Values from experiment

Experiments find that Fe3Si (Fm-3m, Z = 4, diffraction) has a unit cell volume of 180 Å³.

Experiments find that CeTlPd (P-62m, 9 atoms per cell, diffraction) has a unit cell volume of 211 Å³.

Experiments find that KS2O3 (Cc, Z = 16, diffraction) has a unit cell volume of 1750 Å³.

Experiments find that SrHo2CuO5 (Pnma, 36 atoms per cell, diffraction) has a unit cell volume of 478 Å³.

Experiments find that NaBe2BO3F2 (C2, Z = 8, diffraction) has a unit cell volume of 768 Å³.

Experiments find that BiCuOSe (P4/nmm, 8 atoms per cell, powder XRD) has a unit cell volume of 138 Å³.

Experiments find that Ti2SC (MAX phase, P63/mmc, 8 atoms per cell) has a unit cell volume of 100 Å³.

Experiment gives Zr2Ni (CuAl2 type, I4/mcm, Z = 4, X-ray diffraction) a unit cell volume of 219 Å³.

Experiment gives Cs2MnTe2 (Ibam, 20 atoms per cell, crystal structure determination) a unit cell volume of 864 Å³.

Experiments find that SnCl2 (Pnma, 12 atoms per cell, diffraction) has a unit cell volume of 318 Å³.

Experiment gives DyNiH3SO7 (Pnma, 52 atoms per cell, 293 K, diffraction) a unit cell volume of 514 Å³.

Experiment gives Nd2Co2SiC (Immm, 12 atoms per cell, 296 K, diffraction) a unit cell volume of 216 Å³.

Experiment gives Rb2KFeF6 (cubic elpasolite, Fm-3m, Z = 4) a unit cell volume of 697 Å³.

Experiment gives Rb3AgO2 (P212121, 96 atoms per cell, diffraction) a unit cell volume of 2360 Å³.

Experiments find that Cs5Sb8 (P21/c, Z = 4, diffraction) has a unit cell volume of 2250 Å³.

Experiments find that C3H5O2N9 (P21/c, 76 atoms per cell, 173 K, diffraction) has a unit cell volume of 751 Å³.

Experiment gives MgSO4 (Cmcm, Z = 4, 300 K, diffraction) a unit cell volume of 265 Å³.

Experiments find that EuSi2 (P6/mmm, Z = 1, diffraction) has a unit cell volume of 64 Å³.

Experiments find that Ge2Sb2Te5 (alloy, P-3m1, Z = 1) has a unit cell volume of 265 Å³.

Experiment gives MgAg (Pm-3m, 2 atoms per cell, diffraction) a unit cell volume of 35 Å³.

Experiment gives CaPd2 (Fd-3m, 24 atoms per cell, powder) a unit cell volume of 450 Å³.

Experiment gives C24H24F6PS16 (P-1, Z = 1, 298 K, diffraction) a unit cell volume of 906 Å³.

Experiments find that VN (Fm-3m, 8 atoms per cell, powder) has a unit cell volume of 71 Å³.

Experiments find that Rb (Im-3m, 2 atoms per cell, 77 K, diffraction) has a unit cell volume of 176 Å³.